Simulation summary

* Bi₂I₂Mg (space group R-3m): r2SCAN+rVV10 average volume per atom 37.3 Å³ per atom
* Ag₂SbSe₄Sn (space group R-3m): DFT-r2SCAN average volume per atom 23.4 Å³ per atom
* CaIrSi₃ (space group I4mm): DFT-r2SCAN average volume per atom 17.3 Å³ per atom
* C15 Zn₂Zr (space group Fd-3m): PET-OMat-S (machine-learned potential) average volume per atom 17.0 Å³ per atom [experiment: volume 16.86 Å³/atom (diffraction)]
* GaIn₂N₃ (space group I4/mmm): rev-vdW-DF2 average volume per atom 12.1 Å³ per atom
* AlNiSc₄Si₄ (space group Pmmn): DFT-r2SCAN average volume per atom 17.1 Å³ per atom
* LiGaSe2 (space group I4/mcm): HSE06+D3 average volume per atom 19.7 Å³ per atom [experiment: LiGaSe2 (Pna21): volume 22.98 Å³/atom (diffraction)]
* hcp Ag (space group P63/mmc): DFT-PBEsol average volume per atom 16.7 Å³ per atom [experiment: volume 17.81 Å³/atom (diffraction)]
* LaMo₃Ta₅Ti (space group P4/nmm): DFT-r2SCAN average volume per atom 18.8 Å³ per atom
* AsGeSe (space group Amm2): r2SCAN+rVV10 average volume per atom 26.0 Å³ per atom [experiment: AsGeSe (Pnna): volume 24.94 Å³/atom (diffraction)]
* CuS₂Sc (space group P3m1): PET-OMat-S+D3(BJ) (machine-learned potential) average volume per atom 17.6 Å³ per atom [experiment: volume 18.40 Å³/atom (diffraction)]
* CdCu₄Er (space group F-43m): DFT-PBE average volume per atom 15.5 Å³ per atom [experiment: volume 15.40 Å³/atom (diffraction)]
* MnRb₂Se₄ (space group I-42d): DFT-r2SCAN average volume per atom 33.9 Å³ per atom
* GeSiW (space group Fdd2): DFT-PBEsol average volume per atom 14.1 Å³ per atom
* AlCaGe (space group P-6m2): DFT-PBE average volume per atom 23.1 Å³ per atom
* AlBe₄Mn (space group F-43m): DFT-r2SCAN average volume per atom 9.6 Å³ per atom
* ZnAl2Te4 (space group I-4): DFT (LDA) average volume per atom 28.8 Å³ per atom
* cubic CeO₂: DFT-PBE average volume per atom 13.6 Å³ per atom [experiment: volume 13.20 Å³/atom (diffraction)]
* CdInRh₂ (space group R-3m): DFT-r2SCAN average volume per atom 16.3 Å³ per atom
* Cs₂I₅Li₃ (space group Immm): r2SCAN+rVV10 average volume per atom 39.4 Å³ per atom
* L11 PtAg (space group R-3m): DFT-r2SCAN average volume per atom 16.0 Å³ per atom
* N₂SiZn (space group P3m1), at 3 GPa: DFT-PBEsol average volume per atom 10.3 Å³ per atom
* BNbV (space group P3m1): DFT-PBEsol average volume per atom 12.8 Å³ per atom
* AlHfRhV (space group F-43m): DFT-PBE average volume per atom 16.1 Å³ per atom